At the PBE level, tetragonal F4 Rb1 Tl1 in I41/amd shows a volumetric mass density of 6.01 g/cc, a signed distance to the hull of all other phases (positive above) of 131 meV/atom and a cohesive energy per atom of 3.29 eV per atom. As measured, F4 Rb1 Tl1 (Pca21) has a density of 5.77 g/cm³ (measured density).
At the r²SCAN level, Cu3BeP2 in P-4m2 shows a volumetric mass density of 5.56 g/cc, a signed distance to the hull of all other phases (positive above) of 55 meV/atom, a cohesive energy per atom of 3.85 eV per atom and a total DOS at the Fermi energy of 0.33 per eV per atom.
At the r2SCAN+U level, orthorhombic Fe2 Nb2 O7 in Imm2 shows a formation enthalpy of -2.41 eV per atom.
At the G₀W₀@r2SCAN level, RbTaO2(OH)2 in Pnma shows a lowest direct r2SCAN+G0W0 bandgap of 5.34 eV and an energy of the minimum direct gap above Eg in r²SCAN-based G₀W₀ of 0.16 eV.
According to r²SCAN, orthorhombic C2 Ni1 Y1 in Amm2 has a formation enthalpy of -0.44 eV per atom.
According to HSE06, scacchite (MnCl2) in R-3m has a decrease in HSE06 Eg on switching to the FM configuration of 0.10 eV and an Eg (HSE06, FM) of 4.63 eV.
According to PBE, tetragonal C2 V1 Zr1 in P4/mmm has an electronic DOS in a window of about ±0.2 eV centered on the Fermi energy of 0.495 states/eV per atom and a mean Fermi velocity ⟨vF⟩ of 3.925 10⁵ m/s.
According to PBEsol, orthorhombic Cu2 Pt1 in Immm has a volume of 12.7 Å³/atom.
According to r²SCAN, monoclinic As1 Gd1 P4 in P21/m has a volume of 21.4 Å³/atom.
According to AM05, tetragonal Al1 O4 P1 in I-4 has a computed Eg (direct) of 5.863 eV.
According to HSE06@PBE, α-alane (AlH3) has a computed energy gap of 3.63 eV. Measurements on it find an optical gap of 3.72 eV (powder, UV-vis diffuse reflectance absorption edge).
According to r²SCAN, trigonal Ag1 Al1 in P3m1 has a phonon resistivity ρph perpendicular to c at T = 300 K of 8.608 micro-ohm cm, a phonon-induced electrical resistivity in the c direction at 300 K of 9.498 micro-ohm cm, a λep of 0.382 and an electron mean free path λ (300 K) of 16.28 nm.